| formula | space group | case | method | remark | result | lab value |
|---|---|---|---|---|---|---|
| zinc-blende cadmium selenide | F-43m | at p = 4.5 GPa | r²SCAN | - | calculated E_gap 1.18 eV | CdSe (sphalerite, F-43m) at ambient pressure: band gap 1.7 eV (300 K, direct) |
| CsBi2F7 | Fd-3m | no spin | r²SCAN | - | crystal density 6.03 g/cc; cohesive energy 3.82 eV/atom | - |
| CsCl-type ruthenium aluminide | - | - | DFT-LDA | - | average DOS within approximately ±0.2 eV of the Fermi level 0.755 states/eV per atom; mean Fermi velocity ⟨vF⟩ 5.793 10⁵ m/s; direction-averaged Drude plasma frequency 7.975 eV; ρ × λ (directional average) 5.482 10⁻¹⁶ Ω m² | - |
| EuOs2B2 | Fddd | - | r²SCAN | - | net magnetic moment μ 1.24 μB per atom | - |
| LiCoSb | F-43m | without spin polarization | r²SCAN | - | crystal density 6.26 g/cc; cohesive energy 2.99 eV/atom; N(EF) 0.86 per eV per atom | - |
| Sr2TiSnO6 | P21/c | - | r²SCAN | - | ΔEf -2.96 eV/atom | - |
| Cs2FeO3 | Cmcm | - | r2SCAN+U | - | crystal density 5.29 g/cc | - |
| LaCo2Ni3 | Cmmm | - | r²SCAN | - | crystal density 8.31 g/cc; energy above the convex hull of competing phases 101 meV atom⁻¹; cohesive energy 4.63 eV/atom; N(EF) 0.62 per eV per atom | - |
| ThTe (thorium monotelluride) | Fm-3m | - | r2SCAN+rVV10 | - | crystal density 9.58 g/cc; energy above the convex hull of competing phases 99 meV atom⁻¹; cohesive energy 5.61 eV/atom; N(EF) 0.79 per eV per atom | ThTe (CsCl type, Pm-3m): density 10.63 g/cm³ (X-ray density) |
| α-gallium phosphate | - | at p = 8 GPa | HSEsol | - | calculated Eg^dir 7.093 eV | GaPO4 (P3121) at ambient pressure: band gap 7.1 eV |
| Al2SbAs | P-4m2 | - | revPBE+D3(BJ) | doubtful: it includes the strain energy of another functional's geometry | AlAs–AlSb mixing energy (F-43m endmembers as reference) 32.00 meV atom⁻¹ | - |
| Li2Sr5O5 | R3m | - | r²SCAN | - | crystal density 4.23 g/cc; energy above the convex hull of competing phases 102 meV atom⁻¹; cohesive energy 4.57 eV/atom; N(EF) 0.22 per eV per atom | - |
| Ba2CdSi2O7 | P-421m | - | r²SCAN | - | volume 16.2 Å^3/atom | - |
| CsCl-type TiRu | - | - | r²SCAN | - | C44 92.99 GPa; direction-averaged Drude plasma frequency 4.695 eV; ρ × λ (directional average) 16.66 10⁻¹⁶ Ω m²; Hill-averaged Poisson ratio 0.280; speed of sound (longitudinal, polycrystalline) 6.725 km/s; transverse elastic wave velocity in the polycrystal 3.720 km/s | - |
| (11-20) GaAl4As3Sb2 surface | R3m | 4.2 Å thin film | r²SCAN | - | VBM depth below vacuum 5.63 eV | - |
| CaCu5-type LaCo5 | P6/mmm | - | r²SCAN | - | largest site-resolved magnetic moment 1.87 Bohr magnetons; abs((N_↑ − N_↓)/(N_↑ + N_↓)) at EF 65 %; ferromagnetic stabilization energy relative to the lowest competing magnetic order 124 meV per magnetic atom | ordered moment 1.76 μB (for Co, 293 K, time-of-flight neutron powder diffraction) |
| Th4AsP2 | I-42d | - | r²SCAN | - | crystal density 10.07 g/cc; energy above the convex hull of competing phases 202 meV atom⁻¹; cohesive energy 6.02 eV/atom; N(EF) 0.94 per eV per atom | - |
| Ge3C | P-4m2 | - | GGA-PBEsol | - | bulk modulus K 102 GPa | - |
| Rb2SeI2Cl4 | I4/m | - | r2SCAN+rVV10 | - | net magnetic moment μ 0.00 μB per atom | - |
| InCu2Sb | P-6m2 | - | GGA-PBE | - | ΔEf -0.02 eV/atom | - |
| NaBaPdH3 | P63/mmc | - | G0W0 from r2SCAN | - | lowest direct r2SCAN+G0W0 bandgap 3.02 eV; minimum direct gap minus fundamental gap from G0W0 on top of r2SCAN 0.36 eV | - |
| BeZnS2 | P-4m2 | -2.4% [001] uniaxial strain | GGA-PBEsol | - | average Poisson strain 0.873 % | - |
| MgZnS2 | P41212 | - | GGA-PBE | - | crystal density 2.82 g/cc; energy above the convex hull of competing phases 41 meV atom⁻¹; cohesive energy 3.27 eV/atom | - |
| Al2GaP2As | I-4m2 | - | HSE06@PBE | - | calculated Eg^dir 2.454 eV | - |